DFT results

an optimally tuned hybrid (PBE-based, with a spin-orbit correction) predicts that AcOF in No. 166 has a min. direct gap minus Eg (optimally tuned hybrid DFT) of 0.54 eV.
When K2SnCl6 (P4/mnc) is measured, the volume is 27.61 Å³/atom (diffraction). PBE gives tetragonal K2SnCl6 a V/N of 30.4 Å³/atom.
r2SCAN+D4 predicts that Hg2UO4 in No. 10 has an electron effective mass for density of states calculations of 4.92 m_0, a smallest splitting between the lowest and next conduction bands near the conduction band minimum of 0.08 eV, a lightest principal electron mass of 4.55 m_0, an electron effective mass in the heaviest direction of 10.93 m_0, a vertical energy gap from the conduction band edge to the next band up of 0.21 eV and a m*_DOS,h of 3.17 m_0.
HSE06+D3 gives perovskite KCuF3 in I4/mcm a magnetic moment of 0.00 μB/atom.
Experiment gives BiTaO4 (P-1) a band gap of 2.77 eV (powder, UV-visible diffuse reflectance). HSE06@PBE predicts that BiTaO4 in No. 36 has a theoretical minimum direct energy gap of 4.674 eV.
r²SCAN gives Pb2GeSi3C3Sn3 in Cm an average distance d_avg from Ge to the 4 nearest atoms of 2.659 angstrom and an average distance d_avg from Pb to the 4 nearest atoms of 2.827 angstrom.
r²SCAN predicts that alpha-Hf has an average DOS within approximately ±0.2 eV of the Fermi level of 0.664 states/eV per atom, an average vF of 4.612 10⁵ m/s, a polarization-averaged intraband plasma energy of 4.289 eV, a basal-plane Drude plasma energy ħω_p of 4.218 eV, a c-axis Drude plasma frequency of 4.426 eV and a product of resistivity and electron mean free path, averaged over directions of 14.11 10⁻¹⁶ Ω m².
In experiments on BaCd2P2 (P-3m1), the band gap is 1.46 eV (powder, photoluminescence). r2SCANh predicts that BaCd2P2 in No. 164 has a theoretical electronic band gap of 1.71 eV.